Calculated properties

r2SCAN0 run on rock-salt sodium fluoride in Fm-3m finished: T_D = 514 K [experimental value: Debye temperature = 492 K (from elastic constants at 4.2 K)]
HSE06+D3 run on tetragonal gamma-lithium aluminate finished: T_D = 683 K [experimental value: LiAlO2 (phase not stated): Debye temperature = 676 K (calorimetric, low-temperature heat capacity)]
HSE06+D3 run on Ba2Cu3O4Cl2 in I4/mmm finished: T_D = 304 K
r²SCAN run on hexagonal EuPt₄B in P6/mmm (remark: metallic, and in good metals electrons carry most of the heat) finished: T_D = 253 K, minimum lattice thermal conductivity = 0.68 W/(m·K)